Simulation summary

Q: What does r²SCAN+U give for CrSnVO6 (space group P42nm)?
A: The gap slope with pressure is -9.4 meV/GPa, the theoretical gap slope with log volume is 2.03 eV, the theoretical least direct gap slope with log volume is 2.03 eV, the log moment slope with log volume is 0.28 and the hydrostatic bulk modulus is 217 GPa.

Q: What does r²SCAN+rVV10 give for CaBi2S4 (space group Cmcm)?
A: The gap slope with pressure is 8.3 meV/GPa, the theoretical gap slope with log volume is -0.54 eV, the theoretical least direct gap slope with log volume is 0.10 eV and the hydrostatic bulk modulus is 65.0 GPa.

Q: What does r²SCAN+U give for Mg2MnF6 (space group P42/mnm)?
A: The gap slope with pressure is -2.0 meV/GPa, the theoretical gap slope with log volume is 0.20 eV, the theoretical least direct gap slope with log volume is -1.16 eV, the log moment slope with log volume is 0.00 and the hydrostatic bulk modulus is 101 GPa.

Task: estimate the r²SCAN result for SrHf2F10 (space group C2/c).
Answer: gap slope with pressure 60.0 meV/GPa, theoretical gap slope with log volume -2.57 eV, theoretical least direct gap slope with log volume -2.57 eV and hydrostatic bulk modulus 42.9 GPa

Task: estimate the r²SCAN result for LaTeF (space group P63/mmc).
Answer: gap slope with pressure -16.2 meV/GPa, theoretical gap slope with log volume 1.17 eV, theoretical least direct gap slope with log volume 1.17 eV and hydrostatic bulk modulus 72.2 GPa

Task: estimate the r²SCAN+U+rVV10 result for CoO2 (space group C2/m).
Answer: gap slope with pressure -28.8 meV/GPa, theoretical gap slope with log volume 1.32 eV, theoretical least direct gap slope with log volume 0.88 eV, log moment slope with log volume 0.25 and hydrostatic bulk modulus 45.9 GPa

Q: What does r²SCAN+U give for MnCr2WO8 (space group Cmmm)?
A: The gap slope with pressure is -4.4 meV/GPa, the theoretical gap slope with log volume is 1.00 eV, the theoretical least direct gap slope with log volume is 1.10 eV, the log moment slope with log volume is 0.42 and the hydrostatic bulk modulus is 227 GPa.

Q: What does r²SCAN+rVV10 give for α-Nb3Br8?
A: The gap slope with pressure is -17.6 meV/GPa, the theoretical gap slope with log volume is 0.47 eV, the theoretical least direct gap slope with log volume is 0.31 eV, the log moment slope with log volume is 0.21 and the hydrostatic bulk modulus is 26.9 GPa.

Task: estimate the r²SCAN+rVV10 result for C14H12CdO8S (space group P2/c).
Answer: gap slope with pressure -67.4 meV/GPa, theoretical gap slope with log volume 1.19 eV, theoretical least direct gap slope with log volume 1.37 eV and hydrostatic bulk modulus 17.7 GPa

Q: What does r²SCAN give for ZnBeSe2 (space group Pna21)?
A: The gap slope with pressure is 73.7 meV/GPa, the theoretical gap slope with log volume is -5.29 eV, the theoretical least direct gap slope with log volume is -5.29 eV and the hydrostatic bulk modulus is 71.8 GPa.

Task: estimate the r²SCAN result for CuCoGeS4 (space group Imma).
Answer: gap slope with pressure 8.8 meV/GPa, theoretical gap slope with log volume -0.94 eV, theoretical least direct gap slope with log volume -0.86 eV and hydrostatic bulk modulus 107 GPa

Task: estimate the r²SCAN result for Ca3ZnON2 (space group P4/mmm).
Answer: gap slope with pressure -24.5 meV/GPa, theoretical gap slope with log volume 2.32 eV, theoretical least direct gap slope with log volume -1.68 eV and hydrostatic bulk modulus 94.4 GPa

Q: What does r²SCAN+rVV10 give for TlErTe2 (space group R-3m) (remark: 4f levels left out)?
A: The gap slope with pressure is -143 meV/GPa, the theoretical gap slope with log volume is 5.34 eV, the theoretical least direct gap slope with log volume is 3.87 eV and the hydrostatic bulk modulus is 37.2 GPa.

When Bi2Se3 (R-3m) is measured, the bulk modulus is 53 GPa (rhombohedral tetradymite, 300 K, high-pressure powder XRD).
Q: What does r²SCAN+rVV10 give for paraguanajuatite (Bi2Se3)?
A: The gap slope with pressure is -136 meV/GPa, the theoretical gap slope with log volume is 4.19 eV, the theoretical least direct gap slope with log volume is 4.19 eV and the hydrostatic bulk modulus is 30.9 GPa.

Task: estimate the r²SCAN result for Sm2O2(CN2) (space group P-3m1) (remark: 4f levels left out).
Answer: gap slope with pressure 13.2 meV/GPa, theoretical gap slope with log volume -1.63 eV, theoretical least direct gap slope with log volume -1.70 eV and hydrostatic bulk modulus 123 GPa

Q: What does r²SCAN+rVV10 give for SiP (space group R-3m)?
A: The gap slope with pressure is -267 meV/GPa, the theoretical gap slope with log volume is 8.00 eV, the theoretical least direct gap slope with log volume is 2.21 eV and the hydrostatic bulk modulus is 29.9 GPa.

Q: What does r²SCAN+rVV10 give for Ca5Sb2As2 (space group Cmce)?
A: The gap slope with pressure is -21.0 meV/GPa, the theoretical gap slope with log volume is 1.00 eV, the theoretical least direct gap slope with log volume is 0.54 eV and the hydrostatic bulk modulus is 47.8 GPa.

Task: estimate the r²SCAN+rVV10 result for LaAg5Te4 (space group Immm).
Answer: gap slope with pressure -14.6 meV/GPa, theoretical gap slope with log volume 0.63 eV, theoretical least direct gap slope with log volume 0.63 eV and hydrostatic bulk modulus 42.9 GPa

Q: What does r²SCAN+rVV10 give for Li2S2O6·2H2O (space group Pnma)?
A: The gap slope with pressure is 48.4 meV/GPa, the theoretical gap slope with log volume is -1.58 eV, the theoretical least direct gap slope with log volume is -1.80 eV and the hydrostatic bulk modulus is 32.7 GPa.

Q: What does r²SCAN give for ordered Mg0.5Hg0.5S (space group Pmc21)?
A: The gap slope with pressure is 46.4 meV/GPa, the theoretical gap slope with log volume is -2.71 eV, the theoretical least direct gap slope with log volume is -2.71 eV and the hydrostatic bulk modulus is 58.5 GPa.

As measured, GeV4S8 (F-43m) has a bulk modulus of 105 GPa (give or take 4, at room temperature, by x-ray diffraction under pressure, on a powder).
Task: estimate the r²SCAN result for GeV4S8 (space group I-4m2).
Answer: gap slope with pressure -17.0 meV/GPa, theoretical gap slope with log volume 1.08 eV, theoretical least direct gap slope with log volume 0.99 eV, log moment slope with log volume 1.31 and hydrostatic bulk modulus 63.3 GPa

Task: estimate the r²SCAN+U result for Sr4CrMoO8 (space group C2/m).
Answer: gap slope with pressure -3.0 meV/GPa, theoretical gap slope with log volume 0.42 eV, log moment slope with log volume 0.26 and hydrostatic bulk modulus 138 GPa

Task: estimate the r²SCAN+U result for Ti3O4 (space group Fmm2).
Answer: gap slope with pressure -24.2 meV/GPa, theoretical gap slope with log volume 4.64 eV, theoretical least direct gap slope with log volume 5.30 eV, log moment slope with log volume 0.91 and hydrostatic bulk modulus 191 GPa

Task: estimate the r²SCAN result for NaSc(HPO4)2 (space group Cc).
Answer: gap slope with pressure 51.2 meV/GPa, theoretical gap slope with log volume -2.87 eV, theoretical least direct gap slope with log volume -3.08 eV and hydrostatic bulk modulus 56.0 GPa